Simulation summary

With GGA-PBEsol, we obtain for triclinic Al2 As1 Ga1 In1 P1 Sb2 [P1, no. 1] a formation energy from the elements of -0.2 eV/atom.
Calculations on tetragonal Cd1 In2 P4 Sn1 [I4̄2m, no. 121] with HSE yield a calculated direct gap Eg^dir of 1.30 eV.
With SevenNet-l3i5 (machine-learned potential), we obtain for hexagonal Cu1 In3 La3 Pt2 [P6̄2m, no. 189] a wavenumber of the lowest-lying optical phonon at the Brillouin zone centre (negative if imaginary) of 59.03 cm^-1.
With r2SCAN+U+rVV10, we obtain for monoclinic Cl12 Cu3 Pa1 Rb2 [C2/m, no. 12] a density of electronic states at εF of 0.074 per eV per atom.
With r2SCAN+rVV10, we obtain for rocksalt SrSe a C11 of 111 GPa, a C12 of 14.8 GPa and a C44 of 22.9 GPa.
Calculations on rhombohedral Bi2 Ge2 Te5 [R3m, no. 160] (for T = 300 K) with r2SCAN+rVV10 yield a median speed of the phonons responsible for heat conduction along the easiest heat-flow direction of 0.91 km/s and a median phonon lifetime (heat-carrying modes, κ_max direction) of 12 ps.
With r2SCAN+rVV10 and r2SCAN, we obtain for MgHg2S3 [Imm2] a C44 of 23.0 GPa, a C55 of 22.9 GPa and a C66 of 8.5 GPa.
With r²SCAN, we obtain for monoclinic Ca3 Ge2 N2 [P2₁/m, no. 11] a volume-specific absorption cross-section σ_abs/V of a small sphere in H₂O (400–700 nm) of 9.6 μm²/μm³ and a volume-specific absorption cross-section σ_abs/V of a small sphere in H₂O (700–1350 nm) of 8.4 μm²/μm³.
Calculations on triclinic Cd1 N1 Zn1 Zr4 [P1̄, no. 2] with r²SCAN yield a formation energy from the elements of -0.7 eV/atom.
With r2SCAN+rVV10 with HSE06 band edges, we obtain for Pm3̄m PrCd(110) on Fm3̄m Mg₂Ge(110) (remark: this method failed a lab check: a barrier's change between two metals on one substrate; 4f levels left out) an n-type barrier height of 0.114 eV and a p-type barrier height of 0.307 eV.
With r2SCAN+rVV10, we obtain for Fm-3m PbS(100) on Pnma BaCu2Se2(100), fit 2 a work of separation W_sep of 0.867 J m⁻², a smallest cross-interface atomic separation of 2.21 angstrom and an interfacial dipole energy of -0.823 eV.
With r²SCAN, we obtain for tetragonal Au1 Ba2 Pd4 Sb3 [P4̄m2, no. 115] an EFG tensor eigenvalue Vzz for Ba of 1.18 ×10²¹ V/m², a Ba-site field-gradient asymmetry parameter of 0.27, a modulus of the barium nuclear quadrupole coupling e²Qq/h of 6.72 MHz and a highest NQR transition frequency for Ba of 3.40 MHz.
With GGA-PBEsol, we obtain for HfTaZn [Ima2] a wavenumber of the lowest-lying optical phonon at the Brillouin zone centre (negative if imaginary) of 69.26 cm^-1, an electron-phonon interaction constant lambda of 0.391 and an electron mean free path at 300 K of 3.874 nm.
Calculations on orthorhombic Cd1 Rb2 S4 Ti1 [Pmmn, no. 59] with r2SCAN+rVV10 yield a volume of 30 A^3/atom.
With r2SCAN+rVV10, we obtain for Pb7SnTe8 [Fm-3m] a crystallographic density Dx of 7.93 g/cm3, a decomposition energy ΔEd (compound minus competing phases) of 2 meV per atom and a cohesion energy of 3.29 eV/atom.
With OFR2, we obtain for monoclinic Ag5 Se6 Sn1 [C2/m, no. 12] (remark: doubtful: it includes the strain energy of another functional's geometry) a formation energy from the elements of -0.2 eV/atom.
Calculations on monoclinic In2 O5 Sr2 [C2/m, no. 12] (for T = 300 K) with r²SCAN yield a third-order anharmonic force in classically sampled thermal configurations as a percent of the harmonic force of 16, a four-phonon percentage of the total scattering rate of heat-carrying phonons of 6 and a percentage of κ_lat carried by phonon coherences of 8.
Calculations on amorphous Ge14Se65S21 with r2SCAN with HSE06's shift (remark: a learned potential made the glass) yield a refractive index (1550 nm) of 2.370.
With HSE06 + SOC, we obtain for p-type carriers in monoclinic Pd1 S4 Sb2 [P2₁/c, no. 14] an absolute Seebeck coefficient S(T = 300 K) at doping level N = 1e+18 cm⁻³ of 440 uV/K, an absolute Seebeck coefficient S(T = 300 K) at doping level N = 1e+19 cm⁻³ of 247 uV/K, an absolute Seebeck coefficient S(T = 300 K) at doping level N = 1e+20 cm⁻³ of 89 uV/K and an absolute Seebeck coefficient S(T = 300 K) at doping level N = 1e+21 cm⁻³ of 21 uV/K.
With PBE+D3, we obtain for monoclinic CaSi₂O₅ an elastic constant C33 of 355 GPa, an elastic constant C44 of 25.6 GPa and an elastic constant C66 of 89.9 GPa.
With r2SCAN+rVV10, we obtain for monoclinic C₁₂H₆N₁₈ORb₂ [C2/c, no. 15] an electron occupation of the 2p subshell per nitrogen atom of 3.6, an occupied N 2p band center relative to the valence band maximum of -3.53 eV, an electron occupation of the 1s subshell per hydrogen atom of 0.4 and an occupied H 1s band center relative to the valence band maximum of -7.79 eV.
With r²SCAN, we obtain for orthorhombic Ag1 Ba1 Pd1 Sr1 [Amm2, no. 38] (+1% biaxial strain parallel to (001)) a wavenumber of the lowest-lying optical phonon at the Brillouin zone centre (negative if imaginary) of 60.57 cm^-1.
With r²SCAN, we obtain for trigonal Mg6 S5 Te1 [P31m, no. 157] (remark: doubtful) a hole effective mass (harmonic mean over directions) of 0.899 m_0.
Calculations on trigonal Gd1 O6 Pd1 Sb1 [P312, no. 149] with r²SCAN yield an abs(m_spin) on Gd (SOC) of 6.85 μB and a total spin magnetic moment with spin-orbit coupling of 6.97 μB per formula unit.
Calculations on Au3VSe4 [P-43m] with r2SCAN+rVV10 yield a formation energy from the elements of -0.2 eV/atom.
Calculations on a Hf-on-Nd substitution in monoclinic I3 Nd1 O9 [P2₁/c, no. 14] with r2SCAN with HSE06 band edges yield a 0–0 transition energy for hole capture starting from charge state -1 of 2.68 eV, a relaxation energy for hole capture in charge state -1 of 1.14 eV, an average vibrational quantum for hole capture by a center of charge -1 of 40 meV, a lower bound to the Huang-Rhys S factor for hole capture at a centre in charge state -1 of 28.3, a classical activation barrier to radiationless hole capture at a centre of charge -1 of 0.52 eV and a PL peak position for radiative hole capture by the -1 charge state of 1.55 eV.
Calculations on orthorhombic C₂H₈Cl₂MnN₄O₂ [Iba2, no. 45] with r2SCAN+rVV10 yield a C44 of 6.6 GPa, a C55 of 4.6 GPa and a C66 of 18.7 GPa.
With LDA, we obtain for 1T-TaS₂ a volume of 18 A^3/atom. In experiments on TaS2 (Fmm2), the volume is 35.06 Å³/atom (diffraction).
Calculations on the (101) facet of tetragonal Be1 Mg1 P4 Si2 [I4̄, no. 82] (Mg termination above P and Si, from the bulk band edges) with r²SCAN yield a surface EA of 3.3 eV.
Calculations on tetragonal Mn1 N1 [I4/mmm, no. 139] (-2% biaxial strain parallel to (100)) with PET-OMat-S (machine-learned potential) yield an E_strained − E_unstrained of 9.426 meV per atom and an average in-plane normal stress (+ tensile, − compressive) of -9.325 GPa.
Calculations on monoclinic Ba3 Sn4 Zn2 [C2/m, no. 12] with r²SCAN (remark: metallic, and in good metals electrons carry most of the heat) yield a Pugh ratio (K/G) of 1.37, a longitudinal elastic wave velocity (vl) of 3.66 km/s, a vt of 2.23 km/s, a mean sound speed of 2.46 km/s, a Debye temp. of 229 K and a glass limit of κ_lat of 0.44 W/m-K.
Calculations on monoclinic Al3 Er2 Si2 [C2/m, no. 12] with r²SCAN yield an EFG tensor eigenvalue Vzz for Si of 1.96 ×10²¹ V/m² and a Si-site field-gradient asymmetry parameter of 0.57.